compound  symmetry  case  measured  functional  remark  result
trigonal La2O3Y  P-3m1  V_Y^{0} center, supercell of 24 atoms  -  vdW-DF-cx  -  DOS within ~0.4 eV of E_F 0.371 states/eV per atom
tetragonal AlInSrTe4  P4/nbm  -  -  r2SCAN+rVV10  -  hole eff. mass (ab plane) 0.55 m_e; m_h* (∥ c) 1.2 m_e
rhombohedral Nb3W2  R-3m  -  -  PBEsol+DMFT  -  maximum long-time d-shell magnetic moment in the paramagnetic phase 0.095 Bohr magnetons; largest instantaneous d-electron local moment 1.718 Bohr magnetons; mass enhancement m*/m 1.061
Er3Fe2Ge3  Cmcm  -  -  r²SCAN  -  density of states at the Fermi level 0.51 per eV per atom
tetragonal MnPdZr2  P4/mmm  Mn–Zr antisite pair, charge: 0  -  r²SCAN  -  energy cost of swapping two nearby atoms 0.91 eV
rhombohedral Cd2HgMgS4  R3m  -  -  HSE  -  computed smallest direct gap 1.758 eV; directionally averaged hole effective mass (harmonic mean) 0.398 m_e
rhombohedral Ir3MnNp2  R-3m  -  -  r²SCAN  -  heat of formation -0.73 eV atom⁻¹
orthorhombic ClKO4  Pnma  -  -  r²SCAN  -  phonon free energy F_ph(50 K) 82 meV per atom; phonon free energy F_ph(100 K) 78 meV per atom; phonon free energy F_ph(200 K) 63 meV per atom; phonon free energy F_ph(298 K) 41 meV per atom; phonon free energy F_ph(600 K) -60 meV per atom; phonon free energy F_ph(1000 K) -245 meV per atom
cubic Cu4MgTi  F-43m  -  -  r²SCAN  -  lowest optical-branch frequency at the BZ center (negative for an imaginary mode) 101.1 1/cm
monoclinic AsFeP  P21/c  -  -  r2SCAN shifted to the HSE06 gap  -  computed E_onset − E_g 0.46 eV; direct absorption edge (α = 10 μm⁻¹) 2.15 eV; coefficient of direct absorption for 589 nm light 6.8 per μm; ideal solar cell efficiency η (thickness L = 0.5 μm, direct absorption) 17.8 %
orthorhombic KO5OsSr2  Immm  -  -  r2SCAN shifted to the HSE06 gap  -  long-wavelength index of refraction 2.15; electronic contribution to the dielectric constant 4.64; real part of the complex refractive index at 589 nm 2.37; double refraction at long wavelengths 0.359; optical anisotropy Δn (589 nm) 0.677; direct absorption edge (α = 1 μm⁻¹) 2.67 eV
beta-CSi  -  C_Si–O_C center  -  HSE  -  association energy (p-type limit, E_F = E_v, energy cost of separating the pair) 1.49 eV; association energy (E_F = E_v + E_g/2, energy cost of separating the pair) 1.49 eV; association energy (n-type limit, E_F = E_c, energy cost of separating the pair) 2.04 eV; association energy (neutral pair from neutral constituents, energy cost of separating the pair) 2.05 eV
PtIn2(110)/cubic LaAlO3(110)  -  -  -  r2SCAN+rVV10  -  minimum interfacial distance 2.16 Å; potential step due to the interface dipole 0.60 eV
Bi3InSn2Se8  C2/m  Pb on Bi's site, site 4i at 0.35 0 0.14  -  r2SCAN+rVV10 with HSE06 band edges  -  (0/-) charge transition level above the VBM 0.00 eV; (0/-) charge transition level below the CBM 0.65 eV
monoclinic Ba3Ge4O14Sc2  C2  -  -  r²SCAN  -  C46 -2.9 GPa
orthorhombic As2MnW  Pmn21  -  -  r2SCAN with spin–orbit coupling  -  Mn orbital magnetic moment (spin quantization axis along a) 0.072 Bohr magnetons; μ_orb of Mn (spins ∥ c) 0.059 Bohr magnetons
Nb12CrMn3  Fm-3  -  -  r²SCAN  -  computed E_gap 0.00 eV
bct Si  I4/mmm  +0.75% uniaxial strain along [001]  unstrained Si (Fd-3m): volume 20.02 Å³/atom (diffraction)  LDA  -  volume per atom 20.9 Å³ per atom
1L Bi2Te3 on a Cu(100) electrode  -  -  -  r2SCAN+rVV10 with HSE06 band edges  this method failed a lab check: a barrier's change between two contacts, against spectra  barrier height Φ_Bp 1.43 eV
tetragonal CdRuTi3Zn  I4/mmm  -  -  MACE-MPA-0 (machine-learned potential)  -  bulk elastic modulus 121 GPa
I4/mcm Ta5Si3(110) on Fm-3m Au(111)  -  -  -  r2SCAN+rVV10  -  work of separation 3.57 J m⁻²; minimum interfacial distance 2.46 Å; contact potential -1.05 eV
monoclinic C6H21GaN3P  Cc  -  -  HSE06+D3(BJ)  doubtful: the cell isn't fully relaxed  volume per atom 8.8 Å³ per atom
LaCoAsN  P4/nmm  -  -  r²SCAN  -  mean Bader atomic volume of lanthanum 19.8 Å^3; mean Bader atomic volume of cobalt 12.4 Å^3; mean Bader atomic volume of arsenic 16.0 Å^3; mean Bader atomic volume of nitrogen 15.0 Å^3
monoclinic As4S3Sc8 (001)  C2/m  Sc4As3 termination above Sc4AsS3  -  r²SCAN  -  workfunction 3.59 eV